Al1 Cu1 S1 Se1 (I212121, No. 24), aluminum on the copper site, at the chemical potential limit most favorable to the defect | r2SCAN with HSE06 band edges (remark: further charges may be stable) | defect formation energy at the valence band maximum (q = +2) -0.87 eV | defect formation energy at the valence band maximum (q = 0) 2.62 eV | defect formation energy at the valence band maximum (q = -1) 5.14 eV | defect formation energy at the valence band maximum (q = -2) 7.80 eV
Ca1 F8 Mg2 V1 (Cmmm, No. 65), at a temperature of 300 K | r2SCAN+U | median mean free path (MFP) of heat-conducting phonons 12 nm | median vg of heat-carrying phonons 3.2 km s⁻¹ | median heat-carrier lifetime 3.5 ps
TaAs (tantalum monoarsenide) (I41md, No. 109), p-type conduction | HSE06+SOC | thermopower at 900 K for a doping level of 1e+18 cm⁻³ -21 μV/K | thermopower at 900 K for a doping level of 1e+19 cm⁻³ -18 μV/K | thermopower at 900 K for a doping level of 1e+20 cm⁻³ 10 μV/K | thermopower at 900 K for a doping level of 1e+21 cm⁻³ 61 μV/K
Ca3 Cl2 Cu2 O4 (I4/mmm, No. 139) | r2SCAN+U | Bader volume averaged over Ca sites 12.0 Å3 | Bader volume averaged over Cu sites 10.0 Å3 | Bader volume averaged over O sites 12.2 Å3 | Bader volume averaged over Cl sites 27.3 Å3
layered perovskite dipotassium manganese tetrafluoride | r2SCAN+U and HSE06 | static εr 10.3
C10H14B2CdCl4N2O4 (P-1, No. 2), p-type conduction | HSE06+SOC | maximum PF/τ at 300 K 16 ×10¹⁰ W/(m K² s) | maximum PF/τ at 600 K 21 ×10¹⁰ W/(m K² s) | maximum PF/τ at 900 K 21 ×10¹⁰ W/(m K² s)
C3 Si3 Sn2 (Pm, No. 6), keeping the Ge2Si3C3 lattice | r2SCAN | softest optical mode frequency at q = 0 (negative if unstable) 82.28 cm^-1
amorphous Si83Mg17 oxynitride with 67% N | r2SCAN+rVV10 (remark: a learned potential made the glass) | harmonic heat capacity at 500 K 0.977 J/(g K) | harmonic heat capacity at 600 K 1.04 J/(g K)
Ga1 Y1 (Cmcm, No. 63) | r2SCAN | volume 23.9 Å^3/atom; vs experiment: volume 23.79 Å³/atom (diffraction)
SiO2 (110) (I-42d)/ScN (100) (Fm-3m) stack | r2SCAN+rVV10 | shortest interatomic distance across the interface 1.77 Å
B2 Ru5 Si1 Zr2 (P4/mbm, No. 127) | r2SCAN | ⟨ε2^inter⟩ (800–2500 nm) 20
Au1 Pd2 Sb1 (P4/mmm, No. 123) | r2SCAN | Bader volume averaged over Pd sites 16.4 Å3 | Bader volume averaged over Au sites 19.0 Å3 | Bader volume averaged over Sb sites 18.1 Å3